Computed values

[r²SCAN+rVV10 shifted to the HSE06 gap] tetragonal Cl₄I₂Rb₂Se (I4/m, no. 87): long-wavelength limit of the optical refractive index n_∞ = 2.36, high-frequency dielectric constant = 5.57, refractive index n (λ = 589 nm) = 2.91, Δn (long-wavelength limit) = 0.548, birefringence at 589 nm = 1.350, direct absorption onset at α = 1 μm⁻¹ = 2.34 eV
[DFT-r2SCAN] calcite-type CCdO₃: modulus of rigidity = 36.0 GPa, Young's modulus = 97.0 GPa, Poisson's ratio = 0.35, theoretical density = 4.98 g/cc, inverse volume compressibility = 99.8 GPa, universal anisotropy = 1.1; vs experiment: density 5.0265 g/cm³ (calcite type (otavite), 299 K, X-ray diffraction), bulk modulus 98 GPa (powder, 295 K, X-ray P-V data to 7.3 GPa)
[r²SCAN + spin-orbit coupling] Pb2O(CO3) (P212121), holes: maximum S²σ/τ at 300 K = 5.9 ×10¹⁰ W/(m K² s), maximum S²σ/τ at 600 K = 9.7 ×10¹⁰ W/(m K² s), maximum S²σ/τ at 900 K = 11 ×10¹⁰ W/(m K² s)
[DFT-r2SCAN] orthorhombic IrRh₅Y₆ (Cmmm, no. 65): ε_2^inter(3 eV) = 8.8, ε_2^inter(5 eV) = 9.8
[DFT-r2SCAN] tetragonal GaPt₂SbTi₂ (I4̄2d, no. 122): electric field gradient V_zz at Ti = -1.69 ×10²¹ V/m², asymmetry parameter η of the Ti EFG tensor = 0.95, magnitude of the Ti quadrupole coupling constant = 10.1 MHz, maximum titanium nuclear quadrupole resonance (NQR) frequency = 1.95 MHz, electric field gradient V_zz at Ga = -0.76 ×10²¹ V/m², asymmetry parameter η of the Ga EFG tensor = 0.00
[DFT-r2SCAN] orthorhombic GeIn₂Pt₂RhY₃ (Amm2, no. 38): atomic volume = 21 Å³ per atom
[r²SCAN+rVV10] interface between Os(0001) and rutile-type GeO₂(110) (remark: this method failed a lab check: a work of adhesion's change between two substrates): interfacial work of separation = 1.39 J m-2, W_ad (capped at 2γ_metal) = 1.39 J m-2, θ_c = 128 deg
[r²SCAN + spin-orbit coupling] tetragonal BiF₅ (I4/m, no. 87), electrons: S (300 K, doping 1e+18 cm⁻³) = -486 uV/K, S (300 K, doping 1e+19 cm⁻³) = -291 uV/K, S (300 K, doping 1e+20 cm⁻³) = -119 uV/K, S (300 K, doping 1e+21 cm⁻³) = -32 uV/K